Mn3SiS2F6 (C2)
functional: r2SCAN+U
bulk modulus: 64 GPa

M′-type TaSmO₄
functional: r²SCAN
bulk modulus: 163 GPa

MgBeSi2P4 (I-4)
functional: r2SCAN+rVV10
bulk modulus: 90 GPa

GaPdLa₂ (No. 11), treated as non-magnetic
functional: r²SCAN
bulk modulus: 61 GPa

ordered Mg₀.₅Cd₀.₅Te₀.₂₅Se₀.₇₅ (No. 5)
functional: r2SCAN+rVV10
bulk modulus: 49 GPa

C₂₀H₁₆Cl₂N₄O₈Pt (No. 2)
functional: r2SCAN+rVV10
bulk modulus: 18 GPa

Hf₃CeN₄ (No. 166)
functional: r²SCAN
bulk modulus: 237 GPa

Ti2InS (R-3m)
functional: MACE-MPA-0 (machine-learned potential)
bulk modulus: 98 GPa

SnIrHo (No. 189)
functional: r²SCAN
bulk modulus: 133 GPa

Pt₃Ca₅ (No. 140)
functional: r²SCAN
bulk modulus: 52 GPa

CuFeCrSe4 (P4122)
functional: r²SCAN
bulk modulus: 76 GPa

BiCdRbBr₆ (No. 149), using the CsCdBiBr₆ cell parameters
functional: PBEsol
bulk modulus: 9 GPa

Ba₂AgB₂O₆ (No. 12)
functional: r²SCAN
bulk modulus: 68 GPa

Nb₂Ti₃Cr₃Li₄O₁₆ (No. 8)
functional: r2SCAN+U
bulk modulus: 149 GPa

In₃Hf (No. 139)
functional: PET-OMat-S (machine-learned potential)
bulk modulus: 79 GPa

CdC2O4 (P21/c)
functional: r²SCAN
bulk modulus: 53 GPa

PaPdLiTe₃ (No. 11)
functional: r2SCAN+rVV10
bulk modulus: 33 GPa

Al₄NP₂As (No. 38)
functional: PET-OMAD-S (machine-learned potential)
bulk modulus: 89 GPa

Ca4MgGa2 (R-3m)
functional: r²SCAN
bulk modulus: 31 GPa

TaTlO₃ (No. 221)
functional: PBEsol
bulk modulus: 206 GPa

NbTaCN (No. 166)
functional: PET-OMat-S (machine-learned potential)
bulk modulus: 293 GPa

TaLaN₂O (No. 26)
functional: PET-OMat-S (machine-learned potential)
bulk modulus: 157 GPa

Ti₂Y₂O₇ (No. 36)
functional: r²SCAN
bulk modulus: 158 GPa
lab value: Ti2Y2O7 (Fd-3m): bulk modulus = 170.7 GPa (single crystal, resonant ultrasound spectroscopy)

HgMn₅Se₃Te₃ (No. 156)
functional: SevenNet-l3i5 (machine-learned potential)
bulk modulus: 39 GPa